| compound | symmetry | system | theory | result | measured |
|---|---|---|---|---|---|
| Co3PtN | Pm-3m | +2% biaxial strain in the (001) plane | DFT-HSE06 | lowest q = 0 optical phonon frequency ν_opt (minus sign if imaginary) 135.7 cm-1 | - |
| Sr2Pt3GaSi4 | P-4m2 | - | DFT-r2SCAN | first-neighbor distance r(Pt–Si) 2.45 Å; first-neighbor distance r(Ga–Si) 2.55 Å; first-neighbor distance r(Sr–Si) 3.23 Å | - |
| AgAlSeS (010) | Cc | terminated by S over Al, from the bulk band edges | DFT-r2SCAN | surface ionization potential 6.18 eV | - |
| AgCrO4 | P2_1/c | - | DFT-r2SCAN | ΔHf -1.18 eV atom⁻¹ | - |
| AgGa3As2Te2 | P-4m2 | - | G0W0@r2SCAN | calculated G₀W₀ quasiparticle band gap 0.77 eV | - |
| SrScPt2 | P4/mmm | - | DFT-r2SCAN | average Bader volume per Sr atom 17.7 Å^3; average Bader volume per Sc atom 10.1 Å^3; average Bader volume per Pt atom 27.9 Å^3 | - |
| ordered CdSe0.5S0.5 | I-42d | temp. 300 K | r2SCAN+rVV10 | κL 6.1 W m⁻¹ K⁻¹; κ_lat without phonon-isotope scattering 6.2 W m⁻¹ K⁻¹; polycrystalline lattice thermal conductivity (100 nm grain size) 2.7 W m⁻¹ K⁻¹; phonon thermal diffusivity Dph 4.2 mm²/s; volumetric heat capacity at constant volume 1.47 MJ/(m³ K); anharmonic phonon linewidth as a percentage of phonon frequency (weighted by heat capacity) 2.0 | - |
| Zr2SiAsS2 | P-4m2 | - | DFT-r2SCAN | reflectivity (450 nm) 42 %; reflectivity (550 nm) 43 %; reflectivity (633 nm) 40 %; reflectivity (650 nm) 39 % | - |
| Pt | Fm-3m | +3% uniaxial deformation along [111], cell otherwise fixed | GFN1-xTB (tight binding) | E_strained − E_unstrained 7.244 meV/atom; applied uniaxial stress (σ > 0 for tension) 4.123 GPa | - |
| rhombohedral Bi | - | - | DFT-r2SCAN | cell volume per atom 36.7 Å³/atom | volume = 35.38 Å³/atom (diffraction) |
| Sn2PtS2Se4 | P3m1 | - | r2SCAN+rVV10 | cell volume per atom 23.5 Å³/atom | - |
| Fr2NaAlH6 | Fm-3m | - | DFT-r2SCAN | E_hull 9 meV/atom; ρ 4.97 g/cm3; ΔEf with SOC -0.280 eV atom⁻¹ | - |